DFT results

Calculations on the lanthanum gold oxide LaAuO₃ (Ama2) with revPBE0 yield a volume of 15.3 A^3/atom. As measured, LaAuO3 (Pbcm) has a volume of 15.02 Å³/atom (diffraction).
Calculations on CaNiCu2 (R3m) with r2SCAN+rVV10 yield a volume of 17.2 A^3/atom.
With DFT (r2SCAN), we obtain for Zr₂Mo₃Al intermetallic (R3̄m) a volume of 17.9 A^3/atom.
Calculations on inverse Heusler Mn₂CoGa with PET-OMat-S (machine-learned potential) yield a volume of 12.0 A^3/atom.
With DFT (r2SCAN), we obtain for the lead ruthenium oxide PbRuO₃ (P2₁/m) a volume of 13.3 A^3/atom.
With DFT (PBEsol), we obtain for Sc2GaF9 (P-3m1) (-1.2% uniaxial strain along [0001]) a volume of 15.2 A^3/atom.
With DFT (r2SCAN), we obtain for NbHf₂SiC₄ (P3m1) a volume of 14.1 A^3/atom.
Calculations on molybdenum monoarsenide (P6₃/mmc) with PET-OMat-S (machine-learned potential) yield a volume of 16.3 A^3/atom.
Calculations on Mg₂AuAg intermetallic (I4̄m2) with DFT (r2SCAN) yield a volume of 17.6 A^3/atom.
Calculations on the palladium nickel germanide PdNiGe₂ (Pmc2₁) with r2SCAN+rVV10 yield a volume of 14.5 A^3/atom.
With DFT (r2SCAN), we obtain for the yttrium magnesium silicide YMg₂Si₂ (P4/mmm) a volume of 20.1 A^3/atom.
With DFT (r2SCAN), we obtain for the sodium silver neptunium sulfide Na₃AgNp₃S₈ (R3̄m) a volume of 23.9 A^3/atom.
With DFT (r2SCAN), we obtain for WRu (Pm-3m) a volume of 15.1 A^3/atom.
Calculations on α-molybdenum diboride (P6/mmm) with MS2 yield a volume of 8.7 A^3/atom. As measured, it has a volume of 8.27 Å³/atom (diffraction).
Calculations on the potassium strontium oxide K₅Sr₂O₂ (Cmcm) with DFT (r2SCAN) yield a volume of 50.1 A^3/atom.
Calculations on the tantalum chromium aluminum carbide Ta₂Cr₄Al₃C₃ (C2/c) with DFT (r2SCAN) yield a volume of 11.9 A^3/atom.
Calculations on M'-yttrium tantalate (P2/c) with DFT (r2SCAN) yield a volume of 12.3 A^3/atom. Experiment gives it a volume of 12.22 Å³/atom (diffraction).
With DFT (r2SCAN), we obtain for FePd₄ intermetallic (C2/m) a volume of 14.5 A^3/atom.
Calculations on PbSTe (P6₃mc) with SCAN+rVV10 yield a volume of 26.9 A^3/atom.
With DFT (r2SCAN), we obtain for AlPaTiO6 (P-31c) a volume of 11.3 A^3/atom.
Calculations on the calcium lanthanum telluride CaLa₂Te₃ (P3̄m1) with rMS-RPBEl yield a volume of 34.0 A^3/atom.
Calculations on Ca₂Ir₂InSn₃ intermetallic (Cm) with DFT (r2SCAN) yield a volume of 22.3 A^3/atom.
Calculations on chalcopyrite silver aluminum sulfide (under biaxial strain of +1% in the (100) plane) with DFT (PBEsol) yield a volume of 20.9 A^3/atom. Experiment gives unstrained AgAlS2 (I-42d) a volume of 20.80 Å³/atom (diffraction).
Calculations on the rubidium hafnium fluoride Rb₅Hf₂F₁₃ (C2/m) with DFT (r2SCAN) yield a volume of 18.8 A^3/atom.
With r2SCAN+rVV10, we obtain for the barium gold gallium antimonide Ba₂Au₃GaSb₄ (P4̄m2) a volume of 26.7 A^3/atom.
Calculations on Hg3SnH4 (P-1) with DFT (r2SCAN) yield a volume of 19.2 A^3/atom.
With r2SCAN+rVV10, we obtain for the tin vanadium telluride SnVTe₄ (C2/m) a volume of 29.3 A^3/atom.
With r2SCAN+U, we obtain for Co3Ti(PO4)4 (Pm) a volume of 11.4 A^3/atom.
With DFT (PBEsol), we obtain for ordered Sr₀.₅Ca₀.₅Pt₂Sb₂ (P4mm) (superlattice period 1 + 1) a volume of 22.6 A^3/atom.
With DFT (r2SCAN), we obtain for Ag2AuSb (I4/mmm) a volume of 19.4 A^3/atom.
With DFT (r2SCAN), we obtain for Ga₅N₂Sb₃ (R3m) a volume of 21.5 A^3/atom.
With DFT (r2SCAN), we obtain for MgPd3P2 (C2/m) a volume of 15.7 A^3/atom.